DFT results

hexagonal Ca₃Mg [P6₃/mmc]
functional: PBEsol
mean linear expansion coefficient α at 300 K: 22.37 ppm/°C
macroscopic Grüneisen parameter at 300 K: 1.186
isobaric heat capacity Cp at T = 300 K: 102.44 J/(mol K)
entropy (298.15 K): 164.36 J/(mol K)

ilmenite-type magnesium metagermanate (MgGeO3)
functional: PBEsol
mean linear expansion coefficient α at 300 K: 7.488 ppm/°C
linear thermal expansivity normal to the c-axis at 300 K: 6.678 ppm/°C
linear thermal expansion coefficient parallel to the c axis at 300 K: 9.106 ppm/°C
macroscopic Grüneisen parameter at 300 K: 1.299
isobaric heat capacity Cp at T = 300 K: 90.30 J/(mol K)
entropy (298.15 K): 71.20 J/(mol K)
measured: linear thermal expansion coefficient = 7.77 10⁻⁶/K (333 K, X-ray powder diffraction), linear thermal expansion coefficient = 6.84 10⁻⁶/K (in the basal plane, 315 K, X-ray powder diffraction); MgGeO3 (phase not stated): standard entropy = 70.5 J/(mol K) (298 K)

monoclinic CuInTeS [Cc]
functional: PET-OMAD-S (machine-learned potential)
mean linear expansion coefficient α at 300 K: 6.991 ppm/°C
macroscopic Grüneisen parameter at 300 K: 0.773
isobaric heat capacity Cp at T = 300 K: 94.80 J/(mol K)
entropy (298.15 K): 156.44 J/(mol K)

antiperovskite Sr₃SnO
functional: PBEsol
mean linear expansion coefficient α at 300 K: 15.15 ppm/°C
macroscopic Grüneisen parameter at 300 K: 1.501
isobaric heat capacity Cp at T = 300 K: 121.10 J/(mol K)
entropy (298.15 K): 195.35 J/(mol K)